As1 Se1 Tb1 in Pnma by r²SCAN -> elastic stiffness constant C<sub>44</sub> 86.7 GPa, elastic stiffness constant C<sub>55</sub> 42.4 GPa, elastic stiffness constant C<sub>66</sub> 42.7 GPa
Cl2 Cu3 H6 O6 Zn1 in R-3m by r²SCAN -> E above hull 0.0 meV atom⁻¹, cohesive energy per atom 3.63 eV per atom, volumetric mass density 3.77 g/cm³
Fm-3m Cu(100) on P42/mnm CoF2(100) by r2SCAN+rVV10 (remark: this method failed a lab check: work of separation) -> W<sub>sep</sub> 0.847 J/m2
Ga1 Ge2 Na5 in P2<sub>1</sub>/m, electron carriers by r2SCAN with spin–orbit coupling (remark: The undoped crystal's own electrons and holes change the coefficient by 10 μV/K or more up to 10¹⁸ per cm³ at 600 K and up to 10¹⁹ at 900 K, and the second set's often at heavier doping and lower temperature too. Those values hang on the gap, and on giving electrons and holes the same relaxation time. r2SCAN usually makes a gap too narrow. HSE06 gives these bands a gap of 0.38 eV) -> maximum S²σ/τ at 300 K 9.9 ×10¹⁰ W/(m K² s), maximum S²σ/τ at 600 K 27 ×10¹⁰ W/(m K² s), maximum S²σ/τ at 900 K 43 ×10¹⁰ W/(m K² s)
Ag1 Ga1 P2 S6 in C2 by r2SCAN+rVV10 (remark: without LO-TO splitting) -> maximum zone-center phonon frequency (no LO-TO splitting) 553 cm⁻¹
α-trisilicon tetranitride in P31c, C substituting for N, Wyckoff 2a (0, 0, 0.29), at the chemical potential limit that most favors the defect by r2SCAN with HSE06 band edges -> energy of formation for net charge +1 with the electron chemical potential at the VBM 0.33 eV, energy of formation for net charge 0 with the electron chemical potential at the VBM 1.61 eV, energy of formation for net charge -1 with the electron chemical potential at the VBM 4.33 eV
Ru8 W1 in I4/mmm by LDA -> near-Fermi-level density of states (DOS, window half-width ≈ 0.2 eV) 1.066 states/eV per atom
zinc blende boron monophosphide by HSE06@PBE -> calculated min. direct gap 4.314 eV [expt.: BP (F-43m): smallest direct gap 4.25 eV (film, photo- and electroreflectance)]
Ba3 Pt2 Sb4 in C2/m by r2SCAN+rVV10 -> spectral reflectance R(λ) at 450 nm 44 %, spectral reflectance R(λ) at 550 nm 40 %, spectral reflectance R(λ) at 633 nm 44 %, spectral reflectance R(λ) at 650 nm 44 %
Hf1 O4 Sn1 in Cmmm, temperature: 300 by HSE06 -> c-axis κ<sub>l</sub> at T = 300 K obtained by solving the BTE at the HSE06 level 47.93 W/mK
Ca3 Cu2 Mg2 P4 in P-3m1 by r²SCAN -> compression modulus 71 GPa
C<sub>40</sub>H<sub>26</sub>Br<sub>2</sub> in C2 by r2SCAN+rVV10 -> average volume per atom 10.5 Å³/atom